According to r2SCAN, Ca3Au4Al2 (C2/m) has an absorptive part of the interband relative permittivity at 0.5 eV of 76, an absorptive part of the interband relative permittivity at 0.75 eV of 58, an absorptive part of the interband relative permittivity at 1 eV of 37, an absorptive part of the interband relative permittivity at 1.25 eV of 26, an absorptive part of the interband relative permittivity at 1.5 eV of 19 and an absorptive part of the interband relative permittivity at 2 eV of 13.
According to r²SCAN+rVV10, CuPt-ordered Ga$_2$AsP has a κ$_{ph}$,a (300 K, r2SCAN BTE) of 44.28 W/m-K, a component of the lattice thermal conductivity tensor along b at room temperature (DFT-r2SCAN, BTE) of 44.28 W/m-K, a c-axis phonon thermal conductivity κ$_{ph}$ at room temperature (Boltzmann transport equation, r²SCAN meta-GGA) of 40.50 W/m-K, a cutoff MFP giving half of the total lattice thermal conductivity at room temperature by the BTE with the r2SCAN meta-GGA of 361.5 nm, a r2SCAN-BTE orientationally averaged lattice thermal conductivity at room temperature in the isotopically pure limit of 44.22 W/m-K and a r2SCAN BTE 4ph share of heat-carrying phonon scattering at room temperature of 8.4 %. In experiments on GaP0.5As0.5 (alloy, F-43m), the thermal conductivity is 0.14 W/(cm K) (polycrystal, 273 K, Te-, Se- or Si-doped, n = 2-4e18 cm-3).
At the r2SCAN level, W substituting for Cu in CuMoO4-III (P-1) (1 in 4) (remark: not the ground state) shows a density of states within about 0.4 eV of the Fermi energy of 0.262 states/eV per atom, a near-E$_F$ spin polarization of 16.66 %, a net magnetic moment of the simulation cell (spin only) of 0.801 μ_B and a maximum spin magnetic moment on a single atom of 0.388 μ_B.
At the r²SCAN shifted to the HSE06 gap level, Na3NdTb2S6 (C2/m) shows a long-wavelength refractive index of 2.23, an electronic part of the relative permittivity (ε$_{el}$) of 4.96, an index of refraction at 589 nm of 2.34, a static electronic birefringence of 0.120, a double refraction for 589 nm light of 0.149 and an Abbe no. of 15.
According to r²SCAN+rVV10, Li$_5$H$_4$ (P$\bar{3}$m1) has a bulk modulus K of 31 GPa.
According to PBEsol, YScZr6Cu4 (I4mm) has a volume per atom of 19.2 Å^3/atom.
At the MACE-MPA-0 (machine-learned potential) level, V$_3$C$_2$N (Immm) shows a softest optical mode frequency at q = 0 (negative if unstable) of 148.0 cm-1.
At the r2SCAN level, SrCuIrO$_6$ (C2) shows an absolute local spin moment on Ir including SOC of 0.52 μ_B.
At the r2SCAN level, Li3CdIr4Rh4Al4 (P-43m) shows a ΔE$_f$ of -0.60 eV atom⁻¹.
At the HSE06 + SOC level, hole transport in orthorhombic ruthenium ditelluride shows a Seebeck coefficient at 900 K and a carrier concentration of 1e+18 cm⁻³ of 524 uV/K, a Seebeck coefficient at 900 K and a carrier concentration of 1e+19 cm⁻³ of 379 uV/K, a Seebeck coefficient at 900 K and a carrier concentration of 1e+20 cm⁻³ of 196 uV/K and a Seebeck coefficient at 900 K and a carrier concentration of 1e+21 cm⁻³ of 81 uV/K.
According to r2SCAN, YHf$_2$Fe$_9$ (R$\bar{3}$m) has an electric field gradient (EFG) V$_{zz}$ at yttrium nuclei of 4.50 ×10²¹ V/m², a η$_Q$(Y) of 0.00, an electric field gradient (EFG) V$_{zz}$ at hafnium nuclei of 4.45 ×10²¹ V/m², a η$_Q$(Hf) of 0.00, a Hf NQCC (absolute value) of 363 MHz and a highest NQR transition frequency for Hf of 77.7 MHz.
According to HSE06, Pt$_2$CuAl$_4$ (C2/m) has a density of states within about 0.2 eV of the Fermi energy of 0.238 states/eV per atom.
At the r2SCAN level, CaNi2Ga9 (P6/mmm) shows a D(E$_F$) of 0.36 per eV per atom.
According to r2SCAN, Ba2Ag7In12 (P-6) has a D(E$_F$) of 0.36 per eV per atom.
According to r²SCAN+rVV10, monolayer WSSe (Se side down) contacted by PtTe$_2$ has a work per unit area to rigidly separate the interface of 0.281 J/m^2, an interface distance d of 3.57 Å, a work function Φ of the contact of 4.39 eV and a shift of the vacuum level caused by the 2D overlayer of 0.666 eV.
According to r2SCAN, CsCr$_5$S$_8$ (C2/m) has a Cs RMS displacement per axis at 298 K of 0.129 Å, a Cr RMS displacement per axis at 298 K of 0.075 Å and a S RMS displacement per axis at 298 K of 0.079 Å.
According to r²SCAN+rVV10, NdCl3·6H2O (P2/c) has an elastic stiffness constant C$_{11}$ of 49.3 GPa, an elastic stiffness constant C$_{12}$ of 22.5 GPa, an elastic stiffness constant C$_{13}$ of 20.9 GPa, an elastic stiffness constant C$_{22}$ of 37.7 GPa, an elastic stiffness constant C$_{23}$ of 12.9 GPa and an elastic stiffness constant C$_{33}$ of 41.4 GPa.
According to r²SCAN+rVV10, AgGaGeSe$_4$ (I$\bar{4}$) (600 K) has a lattice thermal conductivity κ$_L$ of an individual 100 nm crystallite along the a axis of 0.71 W/m-K, an intragranular κ$_{lat}$ along the b axis (grain size 100 nm) of 0.71 W/m-K and a κ$_L$ ∥ c (within one 100 nm grain) of 0.80 W/m-K.
At the r²SCAN+U level, Cr$_2$VMoO$_6$ (R3) (remark: without LO-TO splitting) shows a maximum zone-center phonon frequency (no LO-TO splitting) of 665 cm-1.
According to r2SCAN, Ce$_3$CuSiS$_7$ (P6$_3$) has a bulk modulus K of 66 GPa.
According to r²SCAN+rVV10, Cm$_2$Sb (I4/mmm) has an unscreened free-carrier plasma energy ħω_p of 3.27 eV, a lowest unscreened intraband plasma energy over electric-field directions of 2.36 eV, a lowest plasmon energy of 13.54 eV, a solar absorptivity of the opaque material of 54 %, a visible transmittance T$_{vis}$ at a film thickness of 10 nm of 35 % and a hyperbolic bandwidth of 0.00 eV.
At the r²SCAN with HSE06 band edges level, Fe on Ni's site in Ni2Sc2O7 (Fd-3m) (remark: further charges may be stable) shows a zero-phonon line for hole capture in charge state 0 of 1.21 eV, an E$_{rel}$ (h⁺ capture at q = 0) of 0.15 eV, a luminescence band maximum for radiative capture of a hole by the defect with charge 0 of 1.06 eV and a photoluminescence linewidth at room temperature for recombination of a valence-band hole with the defect in charge state 0 of 0.21 eV.
At the PBEsol level, CaSc$_2$In$_3$ (P4/mmm) shows an elastic constant C$_{33}$ of 67.60 GPa, an elastic constant C$_{44}$ of 52.73 GPa, an orientationally averaged unscreened plasma frequency of 3.256 eV, an ab-plane unscreened plasma frequency of 3.605 eV, a c-axis unscreened plasma energy of 2.410 eV and a directionally averaged resistivity–mean free path product of 19.32 10⁻¹⁶ Ω m².
At the HSE06 level, yttrium(III) chloride (P$\bar{3}$1c) shows a calculated E$_g$ (monolayer) of 6.46 eV.
At the r²SCAN+rVV10 level, CaHfBi (P4/nmm) shows an absorptive part of the interband relative permittivity at 0.5 eV of 0.31, an absorptive part of the interband relative permittivity at 0.75 eV of 3.9, an absorptive part of the interband relative permittivity at 1 eV of 9.9, an absorptive part of the interband relative permittivity at 1.25 eV of 14, an absorptive part of the interband relative permittivity at 1.5 eV of 19 and an absorptive part of the interband relative permittivity at 2 eV of 13.
At the PBEsol level, IrPtCuGa (F$\bar{4}$3m) shows a softest optical mode frequency at q = 0 (negative if unstable) of 129.2 cm-1, an electron-phonon coupling strength λ of 0.137 and a mean free path of electrons at room temperature of 26.55 nm.
At the r2SCAN level, tetragonal Cu2 Si2 Tb1 (#139) shows an absorptive part of the interband relative permittivity at 3 eV of 15 and an absorptive part of the interband relative permittivity at 5 eV of 9.9.
At the r2SCAN level, NaLi$_2$AsO$_4$ (Pmn2$_1$) shows a root mean square displacement (RMSD) of As along the crystallographic a axis at 298 K of 0.072 Å, a r.m.s. amplitude of vibration of arsenic parallel to the b axis at 298 K of 0.083 Å, an rms thermal displacement of As atoms parallel to c at 298 K of 0.079 Å, a root mean square displacement (RMSD) of O along the crystallographic a axis at 298 K of 0.092 Å, a r.m.s. amplitude of vibration of oxygen parallel to the b axis at 298 K of 0.106 Å and an rms thermal displacement of O atoms parallel to c at 298 K of 0.101 Å.
According to AM05, Ca$_2$CdSn (Fm$\bar{3}$m) has a volume per atom of 27.1 Å^3/atom.
According to r2SCAN, Nb$_6$AuIn (Pm$\bar{3}$) has an absorption cross section per particle volume (C$_{abs}$/V) for a small sphere immersed in water, 400 to 700 nm of 11 μm²/μm³ and an absorption cross section per particle volume (C$_{abs}$/V) for a small sphere immersed in water, 700 to 1350 nm of 3.5 μm²/μm³.
According to r2SCAN, NbPd2Pt (Pmmn) has a lightness in the CIE L*a*b* color space of 80, a CIELAB a* of 0.00, a CIELAB yellow-blue coordinate b* of -2 and a CIE 1976 a,b chroma of 2.
At the r2SCAN level, hexagonal WSi2 (P6222) shows a volume per atom of 13.3 Å^3/atom. When WSi2 (I4/mmm) is measured, the volume is 13.48 Å³/atom (diffraction).